Simulation summary

Sr2OSe (P4/nmm)
functional: r²SCAN and r²SCAN+rVV10
highest polar longitudinal frequency: 496 cm-1

SrNiSn (C2/m)
functional: DFT-r2SCAN
remark: metallic, and in good metals electrons carry most of the heat
bulk over shear modulus: 1.75
longitudinal sound speed: 3.51 km/s
transverse sound speed: 2.00 km/s
mean sound speed: 2.22 km/s
Debye temperature: 226 K
minimum lattice thermal conductivity: 0.49 W/(m K)

monoclinic Hf(Se₂O₅)(SeO₄) (Cc)
functional: DFT-HSE06
computed least direct gap: 5.45 eV
computed band gap with spin-orbit coupling: 5.42 eV
computed least direct gap with spin-orbit coupling: 5.43 eV

triclinic Ba₂Cu₂F₇ (P1̄)
functional: DFT-r2SCAN
hole mass (along b): 5.8 m_e
hole mass (at 20° from [1−11]): 37 m_e

tetragonal Mg₂AgInSe₄ (I4̄2m), at a pressure of 2 GPa
functional: DFT-PBEsol
computed smallest direct gap: 1.187 eV

orthorhombic RbCu₂Br₃ (Cmcm)
functional: r²SCAN+rVV10
volume: 27 Å³ per atom

orthorhombic CrCu₃ (Pmmn)
functional: PET-OMat-S (machine-learned potential)
remark: not the ground state
lowest optical phonon at the zone centre (negative if imaginary): 109.8 cm⁻¹

cubic NbCo₄Ag (F4̄3m)
functional: DFT-r2SCAN
reflectance (450 nm): 59 %
reflectance (550 nm): 57 %
reflectance (633 nm): 60 %
reflectance (650 nm): 61 %

KCa(CO3)F (P-6m2)
functional: DFT-r2SCAN
quadrupole coupling size (O): 6.69 MHz
highest NQR line (O): 1.80 MHz
field gradient Vzz (F): 0.79 ×10²¹ V/m²
field gradient's asymmetry (F): 0.00

monoclinic Ag₂CrO₅ (C2/c)
functional: DFT-r2SCAN
electron mass (at 12° from a): 2.2 m_e
electron mass (at 12° from the normal to the ab plane): 7.0 m_e
electron mass (along b): 7.8 m_e

tetragonal ZnCo₃Al₂ (P4/mmm)
functional: DFT-PBEsol
volume: 11 Å³ per atom

trigonal NaAgMoCl₆ (P3̄1c)
functional: DFT-HSE06
computed least direct gap: 1.31 eV

Mg2SnO4 (Cmmm), temperature: 300
functional: DFT-r2SCAN
lattice thermal conductivity in its best direction at 300 K by the Boltzmann equation in r2SCAN: 11.05 W/(m K)
mean lattice thermal conductivity with one isotope of each element at 300 K by the Boltzmann equation in r2SCAN: 6.88 W/(m K)
share of the heat-carrying phonons' scattering that is by four-phonon collisions at 300 K by the Boltzmann equation in r2SCAN: 10.0 %
free path beyond which half of the heat is carried at 300 K by the Boltzmann equation in r2SCAN: 11.7 nm
lattice thermal conductivity along a at 300 K by the Boltzmann equation in r2SCAN: 4.91 W/(m K)
lattice thermal conductivity along b at 300 K by the Boltzmann equation in r2SCAN: 4.37 W/(m K)

tetragonal RbAgSe (P4/nmm)
functional: PET-MAD-S 1.6 (machine-learned potential)
highest zone-centre vibration of the computed cell: 137.5 cm⁻¹

monoclinic KFe₃(HAsO₄)₂(AsO₄)₂ (C2/c)
functional: r²SCAN+U
volume: 13 Å³ per atom
observed: volume = 12.94 Å³/atom (diffraction)

orthorhombic Au₄AgSn₃ (Pmm2), uniaxial strain ∥ [001]: -1%
functional: DFT-r2SCAN
longest distance from Ag to its first shell of neighbours: 2.835 Å
mean transverse strain: 0.429 %

orthorhombic KGa(PO₄)F (Pna2₁)
functional: DFT-r2SCAN
electron density of states mass: 0.49 m_e
effective density of conduction states at 300 K: 8.6e+18 per cm³
distance to the next conduction band: 0.84 eV
hole mass: 24 m_e
hole density of states mass: 15 m_e
effective density of valence states at 300 K: 1.4e+21 per cm³

orthorhombic TiCo₆Pt₅ (Cmmm)
functional: r²SCAN+rVV10
remark: doubtful
volume: 13 Å³ per atom

Y2ScZnO (P4/mmm)
functional: DFT-r2SCAN
plasma frequency: 3.05 eV
rms Fermi velocity: 3.94 ×10⁵ m/s
resistivity times mean free path: 21.1 ×10⁻¹⁶ Ω m²
lowest plasma frequency: 2.95 eV
highest plasma frequency: 3.11 eV
resistivity times mean free path along best axis: 20.7 ×10⁻¹⁶ Ω m²

Bi3SbTe6 (R-3m), at 300 K
functional: r²SCAN+rVV10
median speed (heat carriers along the worst direction): 0.86 km/s
median lifetime (heat carriers along the worst direction): 63 ps

monoclinic K₃VO₂(SO₄)₂ (P2₁)
functional: DFT-r2SCAN
elastic constant (C44): 11.5 GPa
elastic constant (C55): 10.4 GPa
elastic constant (C66): 12.1 GPa
elastic constant (C15): -3.1 GPa
elastic constant (C25): 2.5 GPa
elastic constant (C35): -5.0 GPa

monoclinic In₃Al₂GaN₅As (Cm), uniaxial strain ∥ [010]: -1%
functional: DFT-PBEsol
computed band gap: 0.0 eV

tetragonal ScGe₂NbO₈ (I4̄m2)
functional: DD-RSH-CAM
computed band gap: 6.0 eV

monoclinic Zr₅Ni₂Pt₃In₃Sb₂ (C2)
functional: DFT-r2SCAN
density: 9.33 g/cm³
energy above competing phases: 28 meV/atom
cohesive energy: 5.36 eV/atom
states at Fermi level: 0.65 per eV per atom